formula & space group & system & experimental value & theory & volume [Å³ per atom] \\
\hline
SnSi$_{7}$ & R3m, no. 160 & - & - & PET-OMAD-S (machine-learned potential) & 21.6 \\
BeZnS2 & P-4m2 & - & - & PET-OMAD-S (machine-learned potential) & 16.6 \\
Sc$_{3}$AlN$_{4}$ & I4/mmm, no. 139 & - & - & MACE-MPA-0 (machine-learned potential) & 10.8 \\
rocksalt ScP & - & - & volume = 18.74 Å³/atom (diffraction) & DFT-PBE & 18.7 \\
hcp Sc & - & [0001] axis strained uniaxially by -4.5% & unstrained Sc (P63/mmc): volume = 24.97 Å³/atom (diffraction) & PET-OMAD-S (machine-learned potential) & 23.1 \\
Si$_{2}$ON$_{2}$ & Cmc2$_{1}$, no. 36 & - & volume = 11.76 Å³/atom (diffraction) & r2SCAN+rVV10 & 11.8 \\
Mo4CrB14 & R-3m & no spin & - & DFT-PBE & 8.3 \\
NbCu & P6$_{3}$/mmc, no. 194 & - & - & vdW-DF2 & 17.7 \\
rocksalt YO & - & - & - & DFT (r2SCAN) & 13.8 \\
Ti2WGe2 & Pmc21 & - & - & DFT (r2SCAN) & 15.5 \\
B3 ZnO & - & (001) biaxial strain, ε = +0.75% & unstrained ZnO (P63mc): volume = 11.90 Å³/atom (293 K, diffraction) & rigid-ion Morse (force field) & 11.7 \\
BaCdBi & P-6m2 & - & - & r2SCAN+rVV10 & 35.6 \\
KNiO$_{2}$ & P4$_{1}$2$_{1}$2, no. 92 & - & - & r2SCAN+U & 15.2 \\
rocksalt CaS & Fm$\bar{3}$m, no. 225 & - & volume = 23.03 Å³/atom (diffraction) & DFT-PBE & 23.4 \\
MgHgS$_{2}$ & P$\bar{4}$m2, no. 115 & (001) biaxial strain, ε = -1% & - & DFT-PBE & 24.8 \\
MgZnO$_{2}$ & R3m, no. 160 & (10$\bar{1}$0) biaxial strain, ε = -1% & - & PET-MAD-S 1.6 (machine-learned potential) & 11.7 \\